DFT results

| crystal | symmetry | functional | remark | result | experiment |
|---|---|---|---|---|---|
| Pt3Sn | P63/mmc | r2SCAN | - | ΔE<sub>hull</sub> 84 meV atom⁻¹; cohesive energy per atom 5.38 eV per atom; DOS at the Fermi level 0.47 per eV per atom; bare electronic specific heat coefficient γ 4.48 mJ/(mol K²); ρ<sub>calc</sub> 17.88 g/cm³; SOC-corrected formation energy -0.270 eV per atom | Pt3Sn (Pm-3m): formation enthalpy -200.8 kJ/mol (298 K, direct calorimetry) |
| scheelite-type SrWO<sub>4</sub> | - | PBEsol | - | isotropically averaged linear thermal expansion coefficient (TEC) at room temperature 11.82 ppm/K; thermodynamic Grüneisen parameter γ<sub>th</sub> at room temperature 1.143; isobaric heat capacity at room temperature 116.64 J/(mol K); entropy at 298.15 K 141.72 J/(mol K) | linear thermal expansion coefficient 8.61 10⁻⁶/K (in the basal plane, 303.15 to 773.15 K, dilatometry along a), heat capacity 125.5 J/(mol K) (298 K), standard entropy 138.07 J/(mol K) (298 K) |
| DyRh₂Si₂ | I4/mmm, no. 139 | PBEsol+DMFT | - | γ 5.810 mJ/(mol K²) | - |
| LaYTiO<sub>5</sub> | No. 62 | PET-MAD, harmonic, on a structure that the potential relaxed and DFT didn't | - | first phononic band gap edge ratio from a machine-learned interatomic potential (upper/lower, 1 when there is no gap) 1.07; ZPE (MLIP) 60.8 meV atom⁻¹; harmonic lattice entropy at 298 K from ML force field phonons 166.4 J/(mol K) | - |
| La<sub>2</sub>CoPdN | No. 123 | r2SCAN | - | ΔE<sub>hull</sub> 106 meV atom⁻¹; cohesive energy per atom 5.14 eV per atom; DOS at the Fermi level 0.35 per eV per atom; bare electronic specific heat coefficient γ 4.10 mJ/(mol K²); ρ<sub>calc</sub> 7.66 g/cm³ | - |
| Zr<sub>2</sub>CoAl<sub>3</sub> | No. 194 | r2SCAN | - | ΔE<sub>hull</sub> 3 meV atom⁻¹; cohesive energy per atom 5.04 eV per atom; DOS at the Fermi level 0.41 per eV per atom; bare electronic specific heat coefficient γ 5.88 mJ/(mol K²); ρ<sub>calc</sub> 5.37 g/cm³ | - |
| Ba<sub>5</sub>Gd<sub>8</sub>Zn<sub>4</sub>O<sub>21</sub> | No. 87 | r2SCAN | - | phonon entropy S<sub>ph</sub>(50 K) 87 J/(mol K); phonon entropy S<sub>ph</sub>(100 K) 293 J/(mol K); phonon entropy S<sub>ph</sub>(200 K) 684 J/(mol K); phonon entropy S<sub>ph</sub>(298 K) 988 J/(mol K); phonon entropy S<sub>ph</sub>(600 K) 1596 J/(mol K); phonon entropy S<sub>ph</sub>(1000 K) 2067 J/(mol K) | - |
| ScB<sub>4</sub> | No. 127 | r2SCAN | - | ΔE<sub>hull</sub> 24 meV atom⁻¹; cohesive energy per atom 6.29 eV per atom; DOS at the Fermi level 0.11 per eV per atom; bare electronic specific heat coefficient γ 1.30 mJ/(mol K²); ρ<sub>calc</sub> 3.12 g/cm³ | - |
| Ca2Pd2Pt | C2/c | r2SCAN | - | ΔE<sub>hull</sub> 55 meV atom⁻¹; cohesive energy per atom 4.37 eV per atom; DOS at the Fermi level 0.32 per eV per atom; bare electronic specific heat coefficient γ 3.80 mJ/(mol K²); ρ<sub>calc</sub> 7.90 g/cm³; SOC-corrected formation energy -0.744 eV per atom | - |
| In<sub>2</sub>AuCoSb<sub>2</sub> | No. 166 | PBEsol+DMFT | - | γ 7.962 mJ/(mol K²) | - |
| MgTaRu2 | Fm-3m | PBEsol+DMFT | - | γ 6.968 mJ/(mol K²) | - |
| Cu3Sn with Pt on 6 of 30 Cu sites and Sb on 1 of 10 Sn sites | - | r2SCAN | it fails the test of stability | volumetric change from elements to compound -9.47 %; formation enthalpy ΔH<sub>f</sub> -0.125 eV/atom; ΔE vs. competing phases 0.101 eV/atom | - |
| La<sub>2</sub>PtGa<sub>8</sub> | No. 123 | r2SCAN | - | ΔE<sub>hull</sub> 157 meV atom⁻¹; cohesive energy per atom 3.85 eV per atom; DOS at the Fermi level 0.35 per eV per atom; bare electronic specific heat coefficient γ 9.0 mJ/(mol K²); ρ<sub>calc</sub> 7.56 g/cm³; SOC-corrected formation energy -0.553 eV per atom | - |
| CrCoRuGa | No. 216 | r2SCAN | - | ΔE<sub>hull</sub> 36 meV atom⁻¹; cohesive energy per atom 4.48 eV per atom; DOS at the Fermi level 0.08 per eV per atom; bare electronic specific heat coefficient γ 0.72 mJ/(mol K²); ρ<sub>calc</sub> 9.31 g/cm³ | - |
| Ti<sub>3</sub>Mo<sub>2</sub>Ge<sub>3</sub> | No. 193 | r2SCAN, harmonic | - | r2SCAN first phonon gap ω<sub>top</sub>/ω<sub>bottom</sub> (no gap = 1) 1.07; zero-point vibrational energy (ZPVE) from the r2SCAN meta-GGA 37.2 meV atom⁻¹; entropy of lattice vibrations at 298 K at the r2SCAN level 230.4 J/(mol K) | - |
| Mn<sub>2</sub>Al | No. 69 | PBEsol+DMFT | - | γ 9.042 mJ/(mol K²) | - |